compound	space group	system	functional	remark	result
CuCo2O4	R3m	-	r2SCAN+U	-	formation enthalpy -1.1 eV/atom
B1 Pt3 Y1(100)	P4mm, tetragonal	terminated by a half layer of YPt over Pt2B	r²SCAN	-	WF 3.5 eV
AgAu2	Immm	-	r²SCAN	-	imaginary part of the interband dielectric function at 3 eV 6.8; imaginary part of the interband dielectric function at 5 eV 4.5
BaIn4	I4/mmm	(101) surface, ending in half a plane of Ba over In	r²SCAN	-	WF 3.0 eV
Na3NpO4	Fmmm	-	r2SCAN+U	-	number of 6d electrons per neptunium atom in filled states 1.7; Np 6d-band center vs. VBM (occupied states) -3.80 eV; number of 5f electrons per neptunium atom in filled states 3.7; Np 5f-band center vs. VBM (occupied states) -1.57 eV; number of 2p electrons per oxygen atom in filled states 4.8; O 2p-band center vs. VBM (occupied states) -2.86 eV
F6 Mg1 Mn1 Zn1(10-11)	P-31c, trigonal	terminated by F over Zn and F, from the bulk band edges	r2SCAN+U	-	valence band maximum below the vacuum level 6.9 eV
B2 Co1 Ir2 Sc1	Cccm, orthorhombic	+2% (010) biaxial strain, out-of-plane dimension fixed	HSE06	-	elastic strain energy 17.74 meV per atom; avg. in-plane stress (+ = tension) 11.32 GPa
KSrVO4	Pnma	-	r²SCAN	-	EFG tensor eigenvalue Vzz for K -1.28 ×10²¹ V/m²; EFG asymmetry (K) 0.65; K NQCC (absolute value) 1.87 MHz; highest K NQR frequency 0.997 MHz; EFG tensor eigenvalue Vzz for Sr -6.73 ×10²¹ V/m²; EFG asymmetry (Sr) 0.97
P3 Tc1	Pnma, orthorhombic	-	HSE06	-	calculated band-gap energy 0.9 eV
Na2Al2Si3O10·2H2O	Fdd2	-	r²SCAN	-	O rms displacement from equilibrium along a, ⟨u_a²⟩^(1/2), at 298 K 0.118 Å; rms displacement u_rms of O along [010] at T = 298 K 0.116 Å; rms vibrational amplitude of oxygen in the c direction at 298 K 0.117 Å
Lu3AlO6	R-3	-	PBEsol ΔSCF, scaled to measurement	-	estimated lowest 4f→5d absorption energy of Ce³⁺ 3.10 eV
Rb4H4Te2O10·10H2O	P-1	holes	r2SCAN + SOC	The holes are so heavy that they may hop rather than move in bands, which the calculation assumes	maximum power factor divided by relaxation time at 300 K 0.86 ×10¹⁰ W/(m K² s); maximum power factor divided by relaxation time at 600 K 1.1 ×10¹⁰ W/(m K² s); maximum power factor divided by relaxation time at 900 K 1.3 ×10¹⁰ W/(m K² s)
Cu2 Ga1 Mn1 Se4	I-42m, tetragonal	-	PBEsol	-	atomic volume 21 Å3/atom
Pd5 Sb1 Te1	P4/mmm, tetragonal	-	r²SCAN	-	number of 5s electrons per tellurium atom in filled states 1.7; occupied Te 5s band center relative to the Fermi level -12.97 eV; number of 5p electrons per tellurium atom in filled states 4.1; occupied Te 5p band center relative to the Fermi level -5.01 eV
laitakarite (Bi4Se3)	R-3m, rhombohedral	electrons in the conduction band	r2SCAN + SOC	The undoped crystal's own electrons and holes change the coefficient by 10 μV/K or more up to 10²⁰ per cm³ at 300 K, up to 10²¹ at 600 K and up to 10²¹ at 900 K, and the second set's often at heavier doping and lower temperature too. Those values hang on the overlap, and on giving electrons and holes the same relaxation time. r2SCAN can close a real gap. HSE06 gives these bands no gap	Seebeck coefficient α for a doping density of 1e+18/cm³ at 300 K -49 uV/K; Seebeck coefficient α for a doping density of 1e+19/cm³ at 300 K -49 uV/K; Seebeck coefficient α for a doping density of 1e+20/cm³ at 300 K -47 uV/K; Seebeck coefficient α for a doping density of 1e+21/cm³ at 300 K -27 uV/K
As1 Cd1 P1 Si1	Cc, monoclinic	-	r²SCAN	-	wavenumber of the most intense infrared band 470 cm^-1; integrated intensity of the strongest infrared absorption band 323 km/mol; summed IR intensity ΣI_IR 1286 km/mol; maximum polar-mode LO frequency ωLO 490 cm^-1
Mg2 O6 Sb1 Y1	R3, rhombohedral	lattice parameters set to YCd2SbO6 values	HSE06+BSE	-	Eb (lowest direct exciton) 0.839 eV; lowest bright exciton energy 3.752 eV; index of refraction at 589 nm (excitons included) 2.011
Ga1 Ir4 Nb5	P4/mmm, tetragonal	-	r²SCAN	-	number of 4p electrons per gallium atom in filled states 2.3; occupied Ga 4p band center relative to the Fermi level -3.23 eV
amorphous Hf48Al28Si24 oxide	-	-	r2SCAN+rVV10	a learned potential made the glass	high-frequency dielectric constant 3.42; static dielectric constant 11.7
Mg1 Te8 Tl4 U3	R-3m, rhombohedral	-	r2SCAN+rVV10	-	site-projected magnetic moment of U 2.57 μ_B
Cd4 S3 Se1	Pmn21, orthorhombic	Li substituting for Cd (Li_Cd), Wyckoff position 2a (0, 0.16, 0)	r2SCAN+rVV10 with HSE06 band edges	further charges may be stable	FWHM at 300 K of the luminescence from electron capture by a centre of charge 0 0.43 eV
Mg7 Ni1 O8	P4/mmm, tetragonal	neutral missing Mg atom (v_Mg) (site 1 of 4), simulation box of 32 atoms	BLYP+U	-	cell spin magnetic moment 2 μ_B; largest atomic spin magnetic moment 1.623 μ_B
(NH4)2NbCl6	Fm-3m	-	r2SCAN+rVV10	-	energy above the ground-state hull 0.0 meV per atom; cohesive energy 3.52 eV/atom; theoretical density 2.37 g/cc
Co1 Ge1 Pd1 Si3	R3m, rhombohedral	-	PBEsol	-	electronic DOS in a window of about ±0.2 eV centered on the Fermi energy 0.215 states/eV per atom; modulus of rigidity (Hill average) 40.94 GPa; polycrystalline Young's modulus (Hill) 112.6 GPa; second-order elastic constant C11 217.7 GPa; second-order elastic constant C12 106.7 GPa; second-order elastic constant C13 132.8 GPa
Sc3IrO	R-3c	-	r²SCAN	-	ρλ along the worst axis 20.4 ×10⁻¹⁶ Ω m²; transport spin polarization Pt 16 %
Gd1 Pt1 Rh1	Imma, orthorhombic	-	r²SCAN	-	imaginary part of the interband dielectric function at 0.5 eV 53; imaginary part of the interband dielectric function at 0.75 eV 36; imaginary part of the interband dielectric function at 1 eV 37; imaginary part of the interband dielectric function at 1.25 eV 38; imaginary part of the interband dielectric function at 1.5 eV 39; imaginary part of the interband dielectric function at 2 eV 28
KMgAsO4	I-4	-	HSE06	-	formation enthalpy -2.0 eV/atom
Ru1 S1 Se1	Pmn21, orthorhombic	-	HSE06	-	clamped-ion dielectric permittivity ε(∞) 13.0; RI 3.60; linear birefringence 0.348; reflectivity below the band gap 0.320; electronic polarizability αe 9.66 Å³ per formula unit
Cu1 Ge4 Pd3 Sr2	P-4m2, tetragonal	-	r²SCAN	-	atomic volume 20 Å3/atom
Cu1 O1 S1 Y1	P4/nmm, tetragonal	electrons in the conduction band	HSE06 + SOC	-	maximum S²σ/τ at 600 K for abs(S) ≥ 100 μV/K 7.0 ×10¹⁰ W/(m K² s); maximum S²σ/τ at 900 K for abs(S) ≥ 100 μV/K 14 ×10¹⁰ W/(m K² s)
a-Si0.78Ca0.22OxNy (N/(N+O) = 0.7)	-	-	r2SCAN with HSE06's shift	a learned potential made the glass	calculated Tauc gap 4.814 eV; n (λ = 633 nm) 1.902
Ca1 H6 Mn1 Zn1	P63/mmc, hexagonal	-	r2SCAN shifted to the HSE06 gap	-	n(E ⊥ c) at 589 nm 3.30; refractive index along the c axis at 589 nm 2.61